DFT results

compound, symmetry, case, functional, result, experiment
TaPt₂SSe₅, P3m1, -, mBEEF, average DOS within approximately ±0.4 eV of the Fermi level 0.228 states/eV per atom, -
Cs₂Ni₃Te₄, Fmmm, -, r²SCAN+rVV10, principal EFG component V_zz at the Cs site 5.52 ×10²¹ V/m²; EFG asymmetry parameter η at the Cs site 0.90; magnitude of e²qQ/h at the Cs site 0.458 MHz; highest Cs NQR frequency 0.089 MHz; principal EFG component V_zz at the Te site -3.04 ×10²¹ V/m²; EFG asymmetry parameter η at the Te site 0.42, -
Sr₂Co₂O₅, P4/mmm, -, HSE06, largest sphere-integrated Co moment magnitude 2.93 μB, "SrCoO2.5 (Ima2): ordered moment 3.12 μB (for Co, give or take 0.13, the larger of two, on the octahedral site, at 10 K, by neutron diffraction, on a powder)"
zinc-blende aluminum arsenide, -, n-type carriers, HSE06 + spin-orbit coupling, (S²σ/τ)_max at T = 300 K 8.3 ×10¹⁰ W/(m K² s); (S²σ/τ)_max at T = 600 K 23 ×10¹⁰ W/(m K² s); (S²σ/τ)_max at T = 900 K 46 ×10¹⁰ W/(m K² s), -
ScAgSe₂, P3̄m1, +1.5% biaxial strain in the (10-10) plane, mBEEF, hole effective mass (harmonic mean over directions) 0.307 m_0; elastic strain energy -1.380 meV per atom; average in-plane stress (σ_xx + σ_yy)/2 (tensile > 0) -0.050 GPa, -
Rb₂KCeBr₆, P2₁/c, -, HSE06, computed energy gap 4.85 eV, -
CsGeSbI₆, P3̄1c, -, GW (G0W0@PBE), computed energy gap 3.55 eV, -
NaClF₄, I4̄m2, -, r2SCAN, convex hull distance ΔE_hull 45 meV per atom; cohesive energy 2.42 eV atom⁻¹; volumetric mass density 2.49 g cm⁻³, -
GaCrNbO6, P42nm, -, r²SCAN+U, computed energy gap 0.47 eV, -
Sc₄AsSe₃, I4/mmm, -, r2SCAN, compression modulus 88 GPa, -
Fe₂CoPd₃, P2/m, -, HSE06, computed energy gap 0.00 eV, -
CoNi₂Cu, R3̄m, -, r2SCAN, μ_0M_s 0.86 T; P(E_F) -65 %, -
fully lithiated graphite (LiC₆), -, -, r2SCAN, net spin moment 0.00 μB per atom, -
PdSnS, P2₁3, -, r2SCAN, phonon cutoff frequency 303 cm^-1; maximum ω_LO(Γ) 296 cm^-1; centroid of the phonon DOS 180 cm^-1; T_D derived from the average phonon frequency 346 K; widest gap in the phonon density of states 40 cm^-1; zero-point energy 33.5 meV per atom, -
MnF₄ (manganese tetrafluoride), I4₁/a, -, r²SCAN+U, effective hole mass parallel to the ab plane 21 m_0; hole effective mass along c 30 m_0, -
Zn₄Ga₂Al₃, P3m1, -, r2SCAN, reflectance at 450 nm 93 %; reflectance at 550 nm 93 %; reflectance at 633 nm 93 %; reflectance at 650 nm 93 %, -
NaNbB4, P6/mmm, -, r2SCAN, magnitude of e²qQ/h at the Nb site 36.2 MHz; highest Nb NQR frequency 6.04 MHz; principal EFG component V_zz at the B site 0.95 ×10²¹ V/m²; EFG asymmetry parameter η at the B site 0.00; magnitude of e²qQ/h at the B site 0.933 MHz; highest B NQR frequency 0.467 MHz, -
ferroelectric barium monoaluminate, -, -, r2SCAN, rms atomic displacement of barium per Cartesian direction at 0 K 0.039 Å; rms atomic displacement of aluminum per Cartesian direction at 0 K 0.044 Å; rms atomic displacement of oxygen per Cartesian direction at 0 K 0.063 Å, -
SrCa₂(TeO₃)₃, P2₁, -, r2SCAN, clamped-ion dielectric permittivity ε(∞) 3.22; lattice contribution to the permittivity ε_latt 5.80; optical index n 1.79; birefringence Δn 0.066; reflectance R (hν < E_g) 0.081; high-frequency polarizability α_∞ 27.0 Å³ per formula unit, -
MoTlOCl₄, C2, +1.5% biaxial strain in the (100) plane, M05-2X, computed energy gap 4.75 eV, -
YScO₃ (yttrium scandate), Ibca, Scᵢ defect, r²SCAN with HSE06 band edges, "ZPL for capture of a valence-band hole (initial charge state +2) 4.01 eV; relaxation energy E_rel (hole capture, initial charge +2) 0.79 eV; mean phonon energy ħω for hole capture at q = +2 66 meV; S (Huang–Rhys, lower bound) for h⁺ capture at q = +2 12.0; classical activation energy for non-radiative capture of a hole by the defect with charge +2 3.30 eV; luminescence band maximum for radiative capture of a hole by the defect with charge +2 3.22 eV", -
(110)-oriented BiRuO₄ surface, C2/c, "top layer O, then Bi", r2SCAN, WF 5.11 eV, -
Nb2VSi6, C222, -, r2SCAN, mean Bader charge on niobium atoms 0.88 e; mean Bader charge on vanadium atoms 0.93 e; mean Bader charge on silicon atoms -0.45 e, -
TaVPt₂, P4/mmm, -, r2SCAN, mean atomic volume 15.1 Å^3/atom, -